Simulation summary

Crystal	Space group	Case	Method	Sommerfeld coefficient γ [mJ/(mol K²)]	expt.
CuSr$_{2}$O$_{4}$	I4/mmm, #139	at 16 GPa	PBEsol+DMFT	1.981	-
V$_{2}$HfC$_{2}$	R$\bar{3}$m, #166	-	PBEsol+DMFT	6.240	-
VTiGe	I4/mmm, #139	-	PBEsol+DMFT	4.908	-
NbTa$_{2}$B$_{4}$	Immm, #71	-	PBEsol+DMFT	4.578	-
ZrCo$_{2}$Sc	Fm$\bar{3}$m, #225	-	PBEsol+DMFT	14.772	-
CuSr$_{2}$SO$_{2}$	Immm, #71	-	PBEsol+DMFT	1.920	-
Ga$_{2}$PtRhCa	P4/nmm, #129	(100) facet, 4.2 Å film	PBEsol+DMFT	8.205	-
Nb$_{2}$HfYGe$_{2}$	P4mm, #99	-	PBEsol+DMFT	9.690	-
AlCr$_{4}$Mo	F$\bar{4}$3m, #216	+0.75% uniaxial strain along [110]	PBEsol+DMFT	10.884	-
hexagonal FeGe	-	+3% uniaxial strain along [0001], other dimensions held	PBEsol+DMFT	54.20	FeGe (P213): Sommerfeld coefficient = 10.6 mJ/(mol K²) (at low temperatures, from the heat capacity, on single crystals)
Y2PdAg	P4/mmm	-2% biaxial strain in the (110) plane	PBEsol+DMFT	7.776	-
V$_{2}$Sr$_{3}$Se$_{7}$	I4/mmm, #139	at 4.5 GPa	PBEsol+DMFT	44.74	-